| compound | symmetry | system | lab value | method | remark | maximum zone-center phonon frequency (no LO-TO splitting) [cm⁻¹] |
|---|---|---|---|---|---|---|
| Cd(OCN)2 | P-3m1 | - | - | r²SCAN+rVV10 | without LO-TO splitting | 2341 |
| half-Heusler PdTiGe | - | - | - | LDA | without LO-TO splitting | 259 |
| B2 CuSc | Pm-3m, #221 | - | - | PET-OMAD-S (machine-learned potential) | without LO-TO splitting | 195 |
| akimotoite (MgSiO3) | - | at 12 GPa | MgSiO3 (R-3) at ambient pressure: highest zone-centre phonon 802 cm⁻¹ (powder, 293 K, Raman spectroscopy) | PBEsol | without LO-TO splitting | 829 |
| hexagonal KNO3 | P63mc, #186 | - | - | r2SCAN | without LO-TO splitting | 1410 |
| KF | Fm-3m | - | highest zone-centre phonon 185.8 cm⁻¹ | LDA | without LO-TO splitting | 214 |
| calcite LuBO3 | R-3c | - | - | PBEsol | without LO-TO splitting | 1230 |
| monoclinic TaSmO4 | P21/c, #14 | - | - | r2SCAN | without LO-TO splitting | 864 |